Within r2SCAN with HSE06's shift, non-crystalline Al0.69Hf0.31O1.204N0.301 (remark: a learned potential made the glass) is found to have a calculated optical band gap (Tauc) of 4.457 eV and a refractive index (633 nm) of 1.955.

Within r2SCAN meta-GGA, NbNiGa in F-43m, cubic is found to have a static dielectric constant of 36.5.

Within r2SCAN meta-GGA, LaSi2 on a CdZnTe2(110) substrate is found to have an interfacial energy σ of -0.15 J m-2.

MgNi2O3 in Immm, orthorhombic was studied in optPBE-vdW (remark: not the ground state), where its density of states within about 0.4 eV of the Fermi energy equals 0.291 states/eV per atom, its near-EF spin polarization equals 10.15 % and its maximum atom-resolved spin moment equals 1.525 Bohr magnetons.

Within r2SCAN+U, Fr2KCrF6 in Fm-3m, cubic is found to have a shortest Cr–F bond length of 1.93 Å, a shortest K–F bond length of 2.62 Å and a shortest Fr–F bond length of 3.24 Å.

In experiments on unstrained TiO2 (P42/mnm), the volume is 10.39 Å³/atom (diffraction). Within MACE-MPA-0 (machine-learned potential), TiO2-II in Pbcn (-1% biaxial strain in the (001) plane) is found to have a volume of 10.4 Å3/atom.

Within r2SCAN meta-GGA, La3Zn2Al3 in Cmcm, orthorhombic is found to have a heat of formation of -0.46 eV atom⁻¹.

Cu2HgSiS4(010) (Pmn2_1) on LiI(111) (Fm-3m) was studied in r2SCAN+rVV10 with HSE06 band edges, where its valence band offset Ev(Cu2HgSiS4) − Ev(LiI) equals 0.227 eV and its conduction band offset Ec(Cu2HgSiS4) − Ec(LiI) equals -3.10 eV.

SrGaIrO5 in C2/c was studied in r2SCAN meta-GGA, where its energy above the convex hull equals 27 meV/atom, its crystal binding energy relative to isolated atoms equals 5.10 eV atom⁻¹, its mass density equals 6.85 g/cm^3 and its formation energy with SOC equals -1.870 eV atom⁻¹.

S in Cmcm (at 2 GPa) was studied in HSE06+D3, where its calculated minimum direct band gap equals 1.734 eV.

Within r2SCAN+U+rVV10, NiPtCl6 in P-31c, trigonal is found to have a shortest Pt–Cl bond length of 2.33 Å and a shortest Ni–Cl bond length of 2.40 Å.

Ba3As14(010) (P2_1/c)/Ge(110) (Fd-3m) was studied in r2SCAN+rVV10, where its work of separation equals 1.02 J m-2, its shortest nearest-neighbour distance across the interface equals 2.51 Å and its interface dipole Δ equals -0.651 eV.

Within r2SCAN meta-GGA, Ca2Ni4InAs3 in P-4m2 is found to have a volume of 16.8 Å3/atom.

Within rev-vdW-DF2, Pd substituting for Ru in RuAl5 in I4/mcm (1 in 8) (remark: doubtful: it includes the strain energy of another functional's geometry) is found to have a substitution energy E_sub of -0.27 eV.

An interstitial hydrogen atom (H(i)) in Zn2TaN3 in Cmc2_1, orthorhombic (in the growth that favours it most) was studied in r2SCAN with HSE06 band edges, where its ΔEf(q = +1) with the Fermi energy at the VBM equals -0.75 eV and its ΔEf(q = -1) with the Fermi energy at the VBM equals 4.65 eV.

Ta5GaAlSn in Fmmm was studied in r2SCAN meta-GGA, where its Im ε_inter at ħω = 3 eV equals 18 and its Im ε_inter at ħω = 5 eV equals 10.

La8CoAl2 in C2/m, monoclinic was studied in r2SCAN meta-GGA, where its shortest La–Co bond length equals 2.54 Å, its shortest La–La distance equals 3.00 Å and its shortest La–Al bond length equals 3.31 Å.

SrNiSb in C2/m was studied in r2SCAN+rVV10, where its single-crystal elastic constant C46 equals 11.0 GPa.

Cu2MnGaS4 in I-42m, tetragonal was studied in HSE06 hybrid DFT, where its calculated spin-resolved band gap (one channel) equals 2.92 eV.

Tl2CuAuI6 in I4/mmm, tetragonal was studied in CAM-B3LYP, where its calculated minimum direct band gap equals 3.394 eV.

Within r2SCAN meta-GGA, Sr3Sc2O5Te in P4/mmm, tetragonal is found to have an energy offset between the first and second valence bands of 0.96 eV.

CrCl3 in C2/m was studied in r2SCAN+U+rVV10, where its 3d-projected electron count per Cr site in the occupied bands equals 4.5, its centre of gravity of the occupied Cr 3d states with respect to the top of the valence band equals -2.23 eV, its 3p-projected electron count per Cl site in the occupied bands equals 5.4 and its centre of gravity of the occupied Cl 3p states with respect to the top of the valence band equals -2.28 eV.

Cu2ZnTiS4 in I-4, tetragonal was studied in optB88-vdW, where its average electron effective mass equals 0.80 m₀.

Selenium on the bismuth site (Se(Bi)) in tetradymite-type Bi2Te2Se was studied in r2SCAN+rVV10 with HSE06 band edges, where its unpaired electron count at charge +1 equals 0.00, its unpaired electron count at charge 0 equals 1 and its unpaired electron count at charge -1 equals 0.00.